DFT results

r²SCAN+D3(BJ) predicts that the (10-10) surface of α-UO3 (space group P-3m1) (19.5 Å film) has a surface IP of 7.62 eV.
When GeS (orthorhombic (GeS-type, Pnma)) is measured, the surface ionisation energy is 5.7 eV (photoemission). r²SCAN+rVV10 gives the (101) surface plane of GeS (space group P4/nmm) (terminated by Ge over S, from the bulk band edges) a surface IP of 4.51 eV.
HSE06 hybrid DFT predicts that the (101) surface of cotunnite-type SrH2 (space group Pnma) (ending in SrH over H, from the bulk band edges) has a surface IP of 4.71 eV.
r²SCAN+D3(BJ) gives a sheet of PtS2 (space group R-3m) (1 layer) a surface IP of 6.64 eV.
r²SCAN+rVV10 predicts that the (100) surface of LiAuTe (space group F-43m) has a surface IP of 4.38 eV.
r2SCAN meta-GGA predicts that the (10-10) surface of SbB2O4F (space group P32) (ending in O over SbF, from the bulk band edges) has a surface IP of 7.43 eV.
r²SCAN+rVV10 predicts that the (10-14) surface plane of Hf5NiBa6O18 (space group R-3m) (no spin) has a surface IP of 4.49 eV.
r²SCAN+rVV10 gives the (001) surface of KPb2Br5 (space group I4/mcm) (ending in half a plane of K over 2 Br, from the bulk band edges) a surface IP of 5.79 eV.
HSE06 hybrid DFT predicts that the (201) surface plane of trirutile MgBi2O6 (terminated by O over Bi, O, O and Mg, from the bulk band edges) has a surface IP of 7.41 eV.
HSE06 hybrid DFT predicts that the (01-1) surface plane of Gd3La5O12 (space group P1) (terminated by O over LaO2, from the bulk band edges) has a surface IP of 5.17 eV.
r²SCAN+rVV10 predicts that the (11-1) surface plane of AgBS2 (space group C2/c) (terminated by S over Ag, from the bulk band edges) has a surface IP of 6.28 eV.
r2SCAN meta-GGA gives the (131) surface plane of IrEr2Na3S6 (space group C2/m) (remark: 4f levels left out) a surface IP of 4.51 eV.
r²SCAN+rVV10 predicts that the (1-11) surface plane of C18H20Cu2I2N2O4S2 (space group P-1) (terminated by a half-occupied layer of H2I2 over H, from the bulk band edges) has a surface IP of 4.73 eV.
r²SCAN+U predicts that the (001) surface plane of IrCoCa2O6 (space group P2_1/c) (terminated by a half-occupied layer of Ca2O2 over 2 O, CoIr, 2 O, Ca2O2 and 2 O, from the bulk band edges) has a surface IP of 3.97 eV.
r2SCAN meta-GGA predicts that the (001) surface plane of PbGaO4B (space group Pnma) (terminated by O over Pb, B, 2 O, O and 2 Ga, from the bulk band edges) has a surface IP of 7.63 eV.
HSE06 hybrid DFT gives the (10-10) surface plane of Na2Se2 (space group P6_3/mmc) (terminated by Na (out of NaSe2) over 2 Se (out of NaSe2) and 2 Na, from the bulk band edges) a surface IP of 3.76 eV.
r²SCAN+rVV10 predicts that the (001) surface plane of InSc2CuS4 (space group P2/m) has a surface IP of 4.85 eV.
HSE06 hybrid DFT predicts that the (01-12) surface plane of delafossite CuYO2 (space group R-3m) (terminated by O over YCu, from the bulk band edges) has a surface IP of 5.37 eV.
r²SCAN+rVV10 gives the (100) surface plane of BeZnTe2 (space group Pmn2_1) (terminated by BeZnTe2 over BeZnTe2, from the bulk band edges) a surface IP of 5.14 eV.
HSE06 hybrid DFT predicts that the (10-10) surface plane of Cu2BaGeS4 (space group P3_121) (terminated by S over S and BaCu, from the bulk band edges) has a surface IP of 5.23 eV.
r²SCAN+rVV10 predicts that the (001) surface of Ag2HgSnTe2Se2 (space group C2) (ending in half a plane of Hg over Te, from the bulk band edges) has a surface IP of 5.14 eV.
r2SCAN meta-GGA predicts that the (100) surface plane of Ti2KH2F11 (space group P-1) (terminated by 2 F over F, from the bulk band edges) has a surface IP of 10.32 eV.
r2SCAN meta-GGA gives the (010) surface plane of Zn3TeSe2 (space group Cc) a surface IP of 5.74 eV.
WC gives the (001) surface plane of BeP2 (space group C2/c) (11.2 Å film) a surface IP of 4.42 eV.
r2SCAN meta-GGA predicts that the (10-10) surface of BaCaMgF6 (space group P-31c) (ending in Mg (out of CaMg) over 2 F, 2 F, Ca (out of CaMg) and 2 F, from the bulk band edges) has a surface IP of 8.76 eV.
HSE06 hybrid DFT predicts that the (12-1) surface plane of Nb3Y11O24 (space group P1) (terminated by 5 O over 4 O, from the bulk band edges) has a surface IP of 7.02 eV.
HSE06 hybrid DFT gives the (001) surface plane of ordered Rb0.5Li0.5F (space group C2/c) (terminated by Rb over F, from the bulk band edges) a surface IP of 7.99 eV.
sX-LDA predicts that the (010) surface plane of HgCd2Te3 (space group Pmn2_1) (13.8 Å film) has a surface IP of 5.78 eV.
r²SCAN+rVV10 predicts that the (100) surface plane of Cd3Te2S (space group Cmc2_1) has a surface IP of 5.85 eV.
r²SCAN+rVV10 predicts that the (11-20) surface plane of BeTe (space group P6_3mc) has a surface IP of 5.62 eV.
DFT-LDA gives the (001) surface plane of CdAs2 (space group P4_12_12) (15.4 Å film) a surface IP of 4.87 eV.
HSE06 hybrid DFT gives a neutral Te antisite on the S site (Te_S) in a sheet of Hf3S3Se2Te (36-atom cell) (remark: doubtful) an IP of 5.93 eV.